Simulation summary

We ran r²SCAN+U on hexagonal Zn₂Mo₃O₈ (P6₃mc) and found that its calculated smallest direct gap is 2.40 eV. In the lab, Zn2Mo3O8 (P63mc) shows a smallest direct gap of 1.9 eV (single crystal, photoelectrochemical photocurrent spectrum).
We ran r²SCAN with HSE06 band edges on V_{N} in cubic Zn₄P₆N₁₂S (I4̄3m) (at the chemical potentials of the host's decomposition phases) (remark: further charges may be stable) and found that its energy of defect formation with the Fermi level at the gap centre is 2.96 eV.
We ran DFT-PBEsol on rhombohedral Rb₂K₂CdP₂ (R3̄m) (remark: without LO-TO splitting) and found that its top zone-centre optical mode is 341 cm^-1.
We ran DFT-r2SCAN on Y2O2Te (I4/mmm) and found that its in-plane (ab) electron effective mass is 1.1 mₑ.
We ran DFT-PBEsol on BeCdHgSe3 (P3m1) (+1% biaxial strain in the (0001) plane, other dimensions held) and found that its total energy per atom referenced to zero strain is 1.539 meV per atom and its mean biaxial stress (tension positive) is 1.105 GPa.
We ran DFT-PBEsol on monoclinic Zr₇As₄ (C2/m) and found that its temperature coefficient of resistance (TCR) at 300 K is 0.36 % per K, its specific electrical resistance at 77 K is 18 μΩ·cm, its 8 nm wire resistivity at 300 K along the best of three axes is 92 μΩ·cm, its current-weighted carrier mean free path ℓ (300 K) is 2.6 nm, its Drude scattering time τ at 300 K is 9.8 fs and its κ_el at 300 K from the Wiedemann–Franz relation is 6.3 W/(m·K).
When holes in Mg6SiO8 (Fm-3m) is calculated with r²SCAN with spin–orbit coupling, the Seebeck coefficient α for a doping density of 1e+18/cm³ at 600 K is 862 uV/K, the Seebeck coefficient α for a doping density of 1e+19/cm³ at 600 K is 664 uV/K, the Seebeck coefficient α for a doping density of 1e+20/cm³ at 600 K is 465 uV/K and the Seebeck coefficient α for a doping density of 1e+21/cm³ at 600 K is 266 uV/K.
When Ca3Cu2O4F2 (I4/mmm) is calculated with DFT-r2SCAN (remark: has imaginary modes), the min. phonon freq. (imag. as negative) is -135 cm^-1, the phonon cut-off frequency ν_max is 699 cm^-1 and the highest long-wavelength LO phonon frequency ω_LO is 699 cm^-1.